Calculations on Cs3NaCe3Te8 in R-3m with r2SCAN+rVV10 yield a cell volume per atom of 42.2 Å3/atom. Calculations on Na2BeS2 in Ibam with hybrid DFT (HSE06) yield a cell volume per atom of 18.4 Å3/atom. With r2SCAN+rVV10, we obtain for C24H36N2O6 in P-1 a cell volume per atom of 8.1 Å3/atom. Calculations on MgSnTe2 in R-3m with PET-OMAD-S (machine-learned potential) yield a cell volume per atom of 28.4 Å3/atom. With DFT (r2SCAN), we obtain for Sm3Si2B12 in Cmmm a cell volume per atom of 11.6 Å3/atom. With DFT-LDA, we obtain for Sc3GeSe2 in Immm (-3% uniaxial strain along [100]) a cell volume per atom of 19.0 Å3/atom. With hybrid DFT (HSE06), we obtain for Ta4Nb4CoRu in Cmmm a cell volume per atom of 16.8 Å3/atom. Calculations on beta-CaSiO3 in P-1 with hybrid DFT (HSE06) yield a cell volume per atom of 13.3 Å3/atom. In the lab, it shows a volume of 12.18 Å³/atom (diffraction). With DFT (r2SCAN), we obtain for Ti2VPd in Ama2 a cell volume per atom of 15.4 Å3/atom. With DFT (r2SCAN), we obtain for SrNi2Ga5 in Immm a cell volume per atom of 17.2 Å3/atom. With PET-MAD-S 1.6 (machine-learned potential), we obtain for NbTaW2Mo4 in P4/mmm a cell volume per atom of 16.3 Å3/atom. With PET-MAD-S 1.6+D3(BJ) (machine-learned potential), we obtain for C9H11NO3 in P1 (under 1 GPa) a cell volume per atom of 8.4 Å3/atom. Measurements on C9H11NO3 (P1) at ambient pressure find a volume of 9.32 Å³/atom (173 K, diffraction).